Computed values

With PET-OMat-S (machine-learned potential), we obtain for Ge2Te5 [C2/m] a V/N of 33.6 Å^3/atom.
With r2SCAN+rVV10, we obtain for YSb2 [Pnma] a V/N of 27.3 Å^3/atom.
Calculations on Cu2Ni [P-3m1] with DFT (r2SCAN) yield a V/N of 11.0 Å^3/atom.
Calculations on VTi16Fe12Ca3O48 [R3] with r2SCAN+U yield a V/N of 10.5 Å^3/atom.
With hybrid DFT (HSE06), we obtain for Pd2InAu [Pmm2] a V/N of 17.0 Å^3/atom.
With DFT (r2SCAN), we obtain for Sn2CuPdSr [I-4m2] a V/N of 23.2 Å^3/atom.
Calculations on AlRbP [C2/m] with DFT-PBEsol yield a V/N of 25.2 Å^3/atom.
With r2SCAN+D3(BJ)-ATM, we obtain for Mg2SiO4 [I-42d] (at 6 GPa) a V/N of 10.2 Å^3/atom. When Mg2SiO4 (Pnma) at ambient pressure is measured, the volume is 10.34 Å³/atom (diffraction).